Simulation summary

In the lab, As1 Y1 (Fm-3m) shows a formation enthalpy of -324 kJ/mol (298 K, thermochemical tables).
Q: What does DFT-r2SCAN give for As1 Y1 (#187)?
A: The ΔH_f is -1.48 eV atom⁻¹.

Q: What does r²SCAN+rVV10 give for Al3 Bi1 O6 (#36)?
A: The ΔH_f is -2.85 eV atom⁻¹.

Q: What does DFT-HSE06 give for orthorhombic CaVO3?
A: The ΔH_f is -2.90 eV atom⁻¹.

Q: What does r²SCAN+rVV10 give for Cd1 K6 Te4 (#186)?
A: The ΔH_f is -1.15 eV atom⁻¹.

Task: estimate the r²SCAN+rVV10 result for CsLi4AlAs2S (Cmce).
Answer: ΔH_f -1.02 eV atom⁻¹

Q: What does r²SCAN+rVV10 give for Bi2 In1 Rb3 S6 (#12)?
A: The ΔH_f is -0.99 eV atom⁻¹.

Task: estimate the DFT-r2SCAN result for Al3 Mn1 Sr1 (#221).
Answer: ΔH_f -0.17 eV atom⁻¹

Task: estimate the DFT-r2SCAN result for SmCrS3 (Pnma).
Answer: ΔH_f -1.73 eV atom⁻¹

Task: estimate the r²SCAN+rVV10 result for La2 Ru1 Se1 (#99).
Answer: ΔH_f -1.17 eV atom⁻¹

Q: What does DFT-PBEsol give for HfScGa4 (Pmmm) (1 + 1 superlattice)?
A: The ΔH_f is -0.50 eV atom⁻¹.

Q: What does DFT-r2SCAN give for Ag3 Cd1 F6 (#14)?
A: The ΔH_f is -1.58 eV atom⁻¹.

Q: What does DFT-r2SCAN give for Cu1 F1 O1 (#12) (remark: doubtful: it includes the strain energy of another functional's geometry)?
A: The ΔH_f is -0.86 eV atom⁻¹.

Task: estimate the DFT-r2SCAN result for Cs4InSn2Bi (C2/c).
Answer: ΔH_f -0.41 eV atom⁻¹

Q: What does DFT (LDA) give for Al1 H6 Mn1 (#148) (remark: doubtful: it includes the strain energy of another functional's geometry)?
A: The ΔH_f is 0.08 eV atom⁻¹.

Task: estimate the r²SCAN+rVV10 result for S3 V1 (#11).
Answer: ΔH_f -0.79 eV atom⁻¹

Q: What does r²SCAN+U give for CeFeO3 (Pnma)?
A: The ΔH_f is -2.83 eV atom⁻¹.

Q: What does DFT-r2SCAN give for Cu1 Ge1 P1 Se1 (#160)?
A: The ΔH_f is -0.20 eV atom⁻¹.

Q: What does AM05 give for As1 K1 Se2 (#9)?
A: The ΔH_f is -0.60 eV atom⁻¹.

Q: What does r²SCAN, corrected for spin-orbit coupling give for β-HfB2O5?
A: The ΔH_f is -3.04 eV atom⁻¹.

Q: What does DFT-r2SCAN give for Ge3 Hf2 N3 Ti4 (#15)?
A: The ΔH_f is -1.26 eV atom⁻¹.

Task: estimate the r²SCAN+U+rVV10 result for Cl4 Tl2 V1 (#139).
Answer: ΔH_f -1.35 eV atom⁻¹

Task: estimate the DFT-r2SCAN result for Ti27N28 (P-3m1).
Answer: ΔH_f -1.89 eV atom⁻¹

Q: What does r²SCAN+U give for Mo4 O24 P5 (#9)?
A: The ΔH_f is -2.19 eV atom⁻¹.

Q: What does DFT-PBEsol give for Mg3 S1 Se2 (#71)?
A: The ΔH_f is -1.33 eV atom⁻¹.

Q: What does DFT-r2SCAN give for Pd1 Pt2 Si2 Y1 (#164)?
A: The ΔH_f is -1.03 eV atom⁻¹.

Task: estimate the DFT-r2SCAN result for Hg1 Lu3 Ru2 (#123).
Answer: ΔH_f -0.55 eV atom⁻¹

Q: What does r²SCAN+rVV10 give for Ba2 Li1 N1 (#137)?
A: The ΔH_f is -0.45 eV atom⁻¹.

Q: What does RPA@r²SCAN give for Cd1 Ga2 Pt2 (#164)?
A: The ΔH_f is -0.50 eV atom⁻¹.

Q: What does DFT-r2SCAN give for Be1 Hg2 Te3 (#36)?
A: The ΔH_f is -0.27 eV atom⁻¹.

As measured, CuInSe2 (I-42d) has a formation enthalpy of -200 kJ/mol.
Q: What does r²SCAN+rVV10 give for chalcopyrite CuInSe2?
A: The ΔH_f is -0.54 eV atom⁻¹.

Q: What does DFT-r2SCAN give for PdRuO4 (Cmmm)?
A: The ΔH_f is -0.84 eV atom⁻¹.

Task: estimate the DFT-r2SCAN result for Pt7 Si2 Zr1 (#139).
Answer: ΔH_f -0.94 eV atom⁻¹